NaSn5 (P-421m)
functional: DFT-r2SCAN
NN Sn–Sn separation: 2.82 Å
distance between the nearest sodium and tin atoms: 3.09 Å

In<sub>2</sub>BAlAs<sub>4</sub> (R3m)
functional: PET-OMAD-S (machine-learned potential)
lowest optical-branch frequency at the BZ center (negative for an imaginary mode): 35.18 cm⁻¹

Li₄Ce₃Ge₄(001) slab (Immm, no. 71), outermost layer Ce, subsurface CeGe₂
functional: DFT-r2SCAN
vacuum work function: 2.01 eV

Mg<sub>3</sub>Ni<sub>2</sub>Ir<sub>3</sub>B (P-62m)
functional: DFT-r2SCAN
principal EFG component V<sub>zz</sub> at the Mg site: 0.14 ×10²¹ V/m²
electric field gradient asymmetry η at the magnesium nucleus: 0.98
size of the Mg NMR quadrupolar coupling C<sub>Q</sub>: 0.655 MHz
highest zero-field quadrupole resonance frequency of the Mg nuclei: 0.174 MHz
principal EFG component V<sub>zz</sub> at the Ni site: -1.68 ×10²¹ V/m²
electric field gradient asymmetry η at the nickel nucleus: 0.00

Ba<sub>3</sub>Ru<sub>2</sub>O<sub>7</sub> (I4/mmm)
functional: DFT-r2SCAN
ħω_p: 2.73 eV
Fermi velocity v<sub>F</sub> (rms): 5.00 ×10⁵ m/s
ρ<sub>0λ</sub> product: 33.3 ×10⁻¹⁶ Ω m²
minimum plasma energy ħω_p: 0.18 eV
maximum plasma energy ħω_p: 3.34 eV
ρλ product along the best axis: 22.3 ×10⁻¹⁶ Ω m²

BaLa8CoSi6O26 (P1)
functional: r2SCAN+U
effective density of states at the valence band edge at 300 K: 6.2e+20 per cm³
energy separation to the next valence band of the same spin: 0.03 eV
energy distance to the opposite-spin VBM: 0.18 eV

Ni<sub>2</sub>AgCu<sub>3</sub>Al<sub>2</sub> (R3m)
functional: LAK
density of states within about 0.2 eV of the Fermi energy: 0.383 states/eV per atom

rhombohedral LaCuO<sub>3</sub>
functional: DFT-PBEsol
V/N: 11.3 A^3/atom
experiment: volume 11.54 Å³/atom (diffraction)